Task: estimate the HSE06 hybrid DFT result for AuSe2Br6 (P-1).
Answer: calculated energy gap 0.8 eV

Q: What does HSE06 hybrid DFT give for NaInO2 (R-3m)?
A: The calculated energy gap is 3.6 eV.
In experiments on NaInO2 (R-3m), the optical gap is 3.85 eV (from a Tauc plot, at an unstated temperature, by diffuse reflectance, on a powder).

Task: estimate the r2SCAN meta-GGA result for V4Ge2N (Pbam).
Answer: calculated energy gap 0.0 eV

Q: What does G0W0 with spin-orbit coupling give for In2SiSe (I-42d)?
A: The calculated energy gap is 1.0 eV.

Task: estimate the r2SCAN meta-GGA result for BiTaO4 (P-1).
Answer: calculated energy gap 3.4 eV
When it is measured, the band gap is 2.77 eV (powder, UV-visible diffuse reflectance).

Task: estimate the HSE06 hybrid DFT result for MgMnV2O6 (Cm).
Answer: calculated energy gap 2.5 eV

Q: What does HSE06 hybrid DFT give for a random alloy of Zn0.5Fe0.5Cr2O4 (Fd-3m)?
A: The calculated energy gap is 3.0 eV.

Task: estimate the HSE06 hybrid DFT result for YPtPdIn (P6_3mc).
Answer: calculated energy gap 0.0 eV

Q: What does HISS give for PtPdPb4 (P4/mmm)?
A: The calculated energy gap is 0.0 eV.

Task: estimate the r2SCAN meta-GGA result for CaSe2O5 (Pbcn).
Answer: calculated energy gap 3.9 eV

Task: estimate the HSE06 hybrid DFT result for LaCuTe2 (Pnma).
Answer: calculated energy gap 1.5 eV

Task: estimate the vdW-DF2 result for IrNiCuAl3 (P4mm).
Answer: calculated energy gap 0.0 eV